First-principles data

According to r²SCAN, scandium nickel antimonide (Sc12Ni5Sb) (space group Immm, orthorhombic) has a volume of 19.7 A^3/atom.
At the vdW-DF2 level, intermetallic TaMoPt2Al4 (space group Pmmm, orthorhombic) shows a volume of 16.6 A^3/atom.
At the SCAN level, cubic lanthanum dihydride shows a volume of 15.1 A^3/atom. When it is measured, the volume is 15.17 Å³/atom (diffraction).
According to r²SCAN, intermetallic Ca3Y (space group P-6m2, hexagonal) has a volume of 39.9 A^3/atom.
According to PET-MAD-S 1.6 (machine-learned potential), Y2TeSe3 (space group P-4m2) has a volume of 24.4 A^3/atom.
At the r²SCAN level, FeAgAl2 (space group P4/mmm) shows a volume of 14.0 A^3/atom.
According to PET-OMAD-S (machine-learned potential), intermetallic VMo (space group Cmmm, orthorhombic) has a volume of 14.1 A^3/atom.
At the rev-vdW-DF2 level, Ga2TeSe (space group P63mc) shows a volume of 27.9 A^3/atom.
At the HSE12s level, hcp gold (space group P63/mmc, hexagonal) shows a volume of 17.7 A^3/atom. In experiments on it, the volume is 17.77 Å³/atom (diffraction).
At the r2SCAN+rVV10 level, bismuth telluride (Bi3Te) (space group Pmmn, orthorhombic) shows a volume of 33.5 A^3/atom.
At the SCAN level, vanadium rhodium antimonide (VRhSb) (space group F-43m, cubic) (at 5 GPa) shows a volume of 17.6 A^3/atom.
At the r²SCAN level, intermetallic Hf2Co3Zn (space group R-3m, rhombohedral) shows a volume of 14.3 A^3/atom.
According to LDA, intermetallic VWIn (space group P3m1, trigonal) has a volume of 15.8 A^3/atom.
At the MS0 level, half-Heusler TiNiGe (space group F-43m, cubic) shows a volume of 14.7 A^3/atom.
At the HSEsol level, ordered Sn0.5Ge0.5S2 (space group Cmmm, orthorhombic) shows a volume of 20.9 A^3/atom.
According to r²SCAN, hafnium copper carbide (Hf4CuC3) (space group P63/mmc, hexagonal) has a volume of 13.9 A^3/atom.
According to r²SCAN, TlGaP2S7 (space group C2, monoclinic) has a volume of 24.0 A^3/atom.
At the r²SCAN level, KMg3AlSi3O10(OH)2 (space group P1, triclinic) shows a volume of 11.3 A^3/atom.
At the r2SCAN+rVV10 level, LuYGeAs (space group R3m, rhombohedral) shows a volume of 23.7 A^3/atom.
At the r²SCAN level, KC3O4N3 (space group P21/m, monoclinic) shows a volume of 14.2 A^3/atom.
At the PBEsol level, Sc2InAl (space group P4/mmm) shows a volume of 20.2 A^3/atom.
At the r²SCAN level, intermetallic Sr2PtZn (space group P4/mmm, tetragonal) shows a volume of 26.7 A^3/atom.
According to PBEsol, Na6Ba2SrTe6 (space group R-3) has a volume of 34.8 A^3/atom.
At the r2SCAN+D3(BJ)-ATM level, NbW2S3Te2Se (space group Cm, monoclinic) shows a volume of 21.8 A^3/atom.
At the PBEsol level, Li14P2N6O3 (space group P-3, trigonal) (-2.4% biaxial strain in the (0001) plane) shows a volume of 8.5 A^3/atom.
According to PET-OMat-S (machine-learned potential), intermetallic MoAg3 (space group Pmmm, orthorhombic) has a volume of 17.2 A^3/atom.
According to r2SCAN+rVV10, rubidium gold indium chloride (RbAuInCl6) (space group C2, monoclinic) has a volume of 30.1 A^3/atom.
At the r2SCAN+D3 level, trinickel tellurate (space group R3, rhombohedral) shows a volume of 10.2 A^3/atom. Experimentally, it has a volume of 10.37 Å³/atom (292 K, diffraction).
According to SevenNet-0 (machine-learned potential), InSeF (space group P63mc, hexagonal) has a volume of 20.0 A^3/atom.
According to PBEsol, lutetium silver phosphide (LuAgP2) (space group P4/nmm, tetragonal) has a volume of 17.2 A^3/atom.
At the r²SCAN level, intermetallic CaY4 (space group I4/m, tetragonal) shows a volume of 34.6 A^3/atom.
According to optB88-vdW, AsSeCl (space group C2/m, monoclinic) (at 2 GPa) has a volume of 23.6 A^3/atom.